Simulation summary

Cs<sub>2</sub>P<sub>4</sub>SiZn<sub>3</sub> in C222 by HSE => calculated least direct gap 1.27 eV, calculated band gap with spin-orbit coupling 1.25 eV
NaSrP<sub>3</sub>O<sub>9</sub>·3H<sub>2</sub>O in P-1 by r²SCAN0 => calculated least direct gap 8.50 eV, density 2.64 g/cm³, energy above competing phases 37 meV/atom
K3YBi2Se6 in C2/m by r²SCAN+rVV10 => calculated least direct gap 2.28 eV, calculated band gap with spin-orbit coupling 1.62 eV
NaCdCrCl6 in P-31c by HSE => calculated least direct gap 4.08 eV
C<sub>12</sub>H<sub>10</sub>O<sub>12</sub>Pb<sub>3</sub> in C2/c by HSE => calculated least direct gap 5.32 eV, calculated band gap with spin-orbit coupling 4.95 eV, calculated least direct gap with spin-orbit coupling 4.97 eV
Br<sub>4</sub>MgMn in P2/m by HSE => calculated least direct gap 4.49 eV
C<sub>8</sub>H<sub>4</sub>Cu<sub>2</sub>IN<sub>5</sub> in C2/c by HSE => calculated least direct gap 2.58 eV, calculated band gap with spin-orbit coupling 2.52 eV, calculated least direct gap with spin-orbit coupling 2.52 eV
ilmenite AgO<sub>3</sub>Sb in R-3 by HSE => calculated least direct gap 1.85 eV, calculated band gap with spin-orbit coupling 1.79 eV, calculated least direct gap with spin-orbit coupling 1.81 eV; vs expt.: optical gap 2.5 eV (at room temperature, by spectroscopic ellipsometry, on a pressed pellet); AgO3Sb (Fd-3m): band gap 2.3 eV (powder, spectroscopic ellipsometry)